First-principles data

[HSE06] HfSnO4 [I-4m2]: theoretical bandgap energy = 4.9 eV
[HSE06] MnS2 [R-3m], under biaxial strain of +1.2% in the (0001) plane: theoretical bandgap energy = 0.5 eV; vs expt.: unstrained MnS2 (Pa-3): band gap = 2.0 eV (approximate value quoted from Zhou et al.)
[HSE06] NaNiO2 [P21/c]: theoretical bandgap energy = 2.1 eV
[HSE06] Gd5Si3O12N [P63/m]: theoretical bandgap energy = 3.4 eV
[r2SCAN+D3(BJ)-ATM] CaS3 [Aea2], under biaxial strain of -2.25% in the (001) plane: theoretical bandgap energy = 1.2 eV
[rev-vdW-DF2] Ta3Sb [Pm-3n]: theoretical bandgap energy = 0.0 eV; vs expt.: band gap = 0 eV (A15, a metal, no gap)
[HSE06+D3(BJ)] C2H9N4Se4P [Cc]: theoretical bandgap energy = 3.2 eV
[HSE06] CaIn2SnBr6 [R3]: theoretical bandgap energy = 3.5 eV
[LAK] alpha-Sb2Te3: theoretical bandgap energy = 0.5 eV; vs expt.: band gap = 0.3 eV (300 K)
[HSE06] AgIn3Sb2Se2 [P-4m2]: theoretical bandgap energy = 0.2 eV
[vdW-DF-C09] Fe2HfSi2(010) [Pbcm], 6.9 Å thin film (remark: doubtful): theoretical bandgap energy = 0.0 eV
[DD-r2SCANH with spin-orbit coupling] double perovskite Ba2LuSbO6: theoretical bandgap energy = 6.7 eV
[MVS] Sr5MgSe4S2 [C2/m]: theoretical bandgap energy = 3.1 eV
[GW (G0W0@r2SCAN)] BeCdSi2As4 [I-4]: theoretical bandgap energy = 1.9 eV
[PBEsol] Ag9Al5In [R3]: theoretical bandgap energy = 0.0 eV
[HSEsol+SOC] InAl3P2Sb2 [Cm], at the lattice parameters of GaAl3P2Sb2: theoretical bandgap energy = 1.3 eV